{"compound": "PtCo₂Cu₃", "space_group": "Pm", "method": "PBEsol+DMFT", "γel [mJ/(mol K²)]": 97.08}
{"compound": "ordered ScSb₀.₅As₀.₅", "space_group": "P6₃/mmc", "method": "r²SCAN", "energy above the hull (EAH) [meV per atom]": 9, "atomization energy per atom [eV/atom]": 4.72, "total density of states (TDOS) at EF [per eV per atom]": 0.18, "Sommerfeld constant without mass enhancement [mJ/(mol K²)]": 0.84, "density ρ [g/cc]": 5.17, "formation enthalpy with spin-orbit coupling [eV/atom]": -1.349}
{"compound": "RuSi", "space_group": "Cmcm", "system": "constrained to the PtSi lattice", "method": "PBEsol+DMFT", "γel [mJ/(mol K²)]": 5.582}
{"compound": "Ba₂AgAu₆", "space_group": "C2", "method": "PET-MAD, harmonic, on a structure that the potential relaxed and DFT didn't", "MLIP ratio of the top to the bottom of the first phonon gap (1 if gapless)": 1, "zero-point energy from a machine-learned potential [meV per atom]": 14.1, "MLIP vibrational entropy S_vib at 298 K [J/(mol K)]": 478.8}
{"compound": "Hf₄CrN₄", "space_group": "I4/m", "system": "constrained to the Hf₄TiN₄ lattice", "method": "PBEsol+DMFT", "γel [mJ/(mol K²)]": 18.198}
{"compound": "BaMn₃As₃(0001)", "space_group": "P6₃/m", "system": "8.2-Å-thick slab", "method": "PBEsol+DMFT", "γel [mJ/(mol K²)]": 50.953}
{"compound": "MnV4O12", "space_group": "C2", "method": "r²SCAN+U", "S_vib at 50 K [J/(mol K)]": 32, "S_vib at 100 K [J/(mol K)]": 92, "S_vib at 200 K [J/(mol K)]": 218, "S_vib at 298 K [J/(mol K)]": 325, "S_vib at 600 K [J/(mol K)]": 566, "S_vib at 1000 K [J/(mol K)]": 768}
{"compound": "TaNi₄Zn", "space_group": "F-43m", "method": "PBEsol+DMFT", "γel [mJ/(mol K²)]": 15.156}
{"compound": "CuP₂", "space_group": "Pna2₁", "method": "r²SCAN", "energy above the hull (EAH) [meV per atom]": 92, "atomization energy per atom [eV/atom]": 3.63, "total density of states (TDOS) at EF [per eV per atom]": 0.34, "Sommerfeld constant without mass enhancement [mJ/(mol K²)]": 2.43, "density ρ [g/cc]": 3.91, "measured": "CuP2 (P21/c): density = 4.2 g/cm³"}
{"compound": "NbCo₂Ge", "space_group": "Fm-3m", "method": "PBEsol+DMFT", "γel [mJ/(mol K²)]": 26.400}
{"compound": "scheelite-type YVO4", "space_group": "I41/a", "method": "GGA-PBEsol", "directionally averaged linear coefficient of thermal expansion (CTE) at 300 K [×10⁻⁶ K⁻¹]": 6.537, "overall Grueneisen parameter (T = 300 K)": 1.137, "CP(T = 300 K) [J/(mol K)]": 112.20, "standard entropy at 298.15 K [J/(mol K)]": 109.14, "measured": "YVO4 (I41/amd): linear thermal expansion coefficient = 7.3 10⁻⁶/K; YVO4 (zircon, I41/amd): heat capacity = 115 J/(mol K) (298 K)"}
{"compound": "zeta-V₂O₅", "method": "r²SCAN", "CV,m at 50 K [J/(mol K)]": 16.8, "CV,m at 100 K [J/(mol K)]": 49.7, "CV,m at 200 K [J/(mol K)]": 98.0, "CV,m at 298 K [J/(mol K)]": 124.6, "CV,m at 600 K [J/(mol K)]": 156.8, "CV,m at 1000 K [J/(mol K)]": 167.3, "measured": "V2O5 (Pmmn): heat capacity = 127.7 J/(mol K) (298.15 K, evaluated compilation)"}